compound; symmetry; system; method; remark; result; experimental value
As2CLi2; I4/mmm; -; DFT-PBEsol; doubtful; hole eff. mass (directional harmonic avg.) 0.204 m_0; -
TiV; Cmmm; -; WC; -; theoretical bandgap energy 0.00 eV; -
fcc Al; -; -; DFT (LDA); -; atomic volume 15.8 A^3/atom; volume = 16.41 Å³/atom (diffraction)
KBF2(OH)2; Cc; -; an optimally tuned hybrid (PBE-based); -; "min. direct gap minus E_g (optimally tuned hybrid DFT) 0.04 eV; tuned short-range Hartree–Fock exchange fraction 43.0 %; spread of the WF selected for tuning 1.85 Å²"; -
I3Li5O; P4/mmm; -; DFT-PBE; -; magnetization M 0.00 Bohr magnetons per atom; -
K2O4Pd3; R-3m; -; r2SCAN, of the electrons alone, at long wavelengths; -; "refractive index 2.118; n_max − n_min 0.608"; -
BPt7Rh2; R3m; -; DFT-PBE; -; magnetization M 0.00 Bohr magnetons per atom; -
NbIrSi; F-43m; -; DFT-PBE; -; "calculated density 9.90 g/cc; ΔE vs. competing phases 136 meV/atom; cohesive energy of the solid 7.02 eV atom⁻¹"; -
Lu7Ni2Te2; Imm2; -; DFT (r2SCAN); -; formation energy -0.70 eV atom⁻¹; -
SrCa3Zn2N4; Amm2; -; DFT-PBEsol; -; "calculated density 3.969 g/cc; ⟨d_NN⟩ 2.056 angstrom; lattice constant a 5.132 angstrom; lattice constant b 5.141 angstrom; c-axis length 12.52 angstrom; average distance between Ca and its 5 nearest neighbours 2.538 angstrom"; -
AlGaN2; P4/mmm; -3% strain along [001], no Poisson relaxation; DFT (LDA); -; lowest zone-center optical phonon frequency (negative if imaginary) 240.0 cm-1; -
InMnNi6; P-6m2; -; DFT (r2SCAN); -; atomic volume 12.0 A^3/atom; -
CdCsH3; Pm-3m; -; DFT-PBEsol; -; lowest zone-center optical phonon frequency (negative if imaginary) 83.57 cm-1; -
In2AlP2As; I-4m2; -; GFN1-xTB (tight binding); -; "elastic tensor component C44 26.59 GPa; Poisson's ratio ν_H in the Hill approximation 0.344; Vickers hardness predicted by an empirical model 3.436 GPa; isotropic aggregate V_P 4.670 km s⁻¹; polycrystalline transverse sound velocity 2.275 km s⁻¹; Debye temperature Θ_D from the average sound velocity 261.1 K"; -
In2NiSn; P-3m1; -; DFT (r2SCAN); -; magnetization M 0.00 Bohr magnetons per atom; -
LiCa2Ga; Fm-3m; -; DFT (r2SCAN); -; r2SCAN square-wire resistivity ρ (w = 8 nm, T = 300 K) 107.2 μΩ·cm; -
O6TiWYb; P4mm; -; LDA+U; doubtful; density of states within about 0.2 eV of the Fermi energy 0.052 states/eV per atom; -
AlKO4Ti; P63; -; DFT (r2SCAN); -; magnetization M 0.00 Bohr magnetons per atom; -
PbAsO3Cl; P-3; (0001) surface; HSE06, with the vacuum from r2SCAN+rVV10; -; "surface HSE06 ionization potential 7.56 eV; surface hybrid-functional (HSE06) electron affinity at the most stable facet 3.79 eV"; -
CaB2; P6/mmm; no spin; DFT (r2SCAN); -; "calculated density 2.80 g/cc; cohesive energy of the solid 5.03 eV atom⁻¹; DOS at the Fermi level 0.294 per eV per atom"; -
dolomite C2CaMgO6; -; pressure: 6 GPa; DFT-PBE; -; conduction-band effective mass 1.96 m_0; -
Co4Ge3Si; R3; -; SevenNet-l3i5 (machine-learned potential); -; "modulus of rigidity (Hill average) 55.78 GPa; E_Hill 150.4 GPa; elastic tensor component C11 259.0 GPa; elastic tensor component C12 133.1 GPa; elastic tensor component C13 106.3 GPa; elastic tensor component C33 278.8 GPa"; -
H2NiTa2; I-4; -; DFT (r2SCAN); -; theoretical bandgap energy 0.00 eV; -
tetragonal perovskite O3SnSr; -; -; r2SCANh; -; theoretical bandgap energy 3.50 eV; O3SnSr (Pnma): band gap = 3.88 eV (powder, optical absorption edge)
Rb2CoF5; P4/mmm; -; r2SCAN+U; -; theoretical minimum direct band gap 2.40 eV; -
GaN2Sc; R-3m; -; WC; -; conduction-band effective mass 0.49 m_0; -
BrKO3; R3m; (0001) biaxial strain, ε = +2.4%; DFT-PBEsol; without LO-TO splitting; top zone-centre optical mode 769 cm-1; -
GeHfNi; F-43m; -; DFT-PBEsol; doubtful; "mean electronic dielectric constant ε_∞ 19.66; orientationally averaged refractive index in the long-wavelength limit 4.434"; -
HfN3Zr2; P-3m1; -; WC; -; density of states within about 0.2 eV of the Fermi energy 0.297 states/eV per atom; -
AlB2-type B2Zr; -; -; DFT-PBEsol; -; "density of states within about 0.4 eV of the Fermi energy 0.093 states/eV per atom; modulus of rigidity (Hill average) 240.6 GPa; E_Hill 546.7 GPa; elastic tensor component C11 584.5 GPa; elastic tensor component C12 58.99 GPa; elastic tensor component C13 130.5 GPa"; shear modulus = 225 GPa (298 K, common value for TiB2, B2Zr and HfB2), Young's modulus = 500 GPa (ceramic, 298 K), C11 = 567.8 GPa (single crystal, 300 K), C12 = 57 GPa (hexagonal), C13 = 121 GPa (hexagonal)
Ba2S3; I41md; +4.5% strain along [001], no Poisson relaxation; DFT-PBEsol; -; static k value 16.9; -
Al2O3: α-Al2O3 with 1 C and 1 N added, and 1 Al and 2 O removed, structure 7f5f28; -; -; PBEsol; -; E − E_start -1.14 eV; -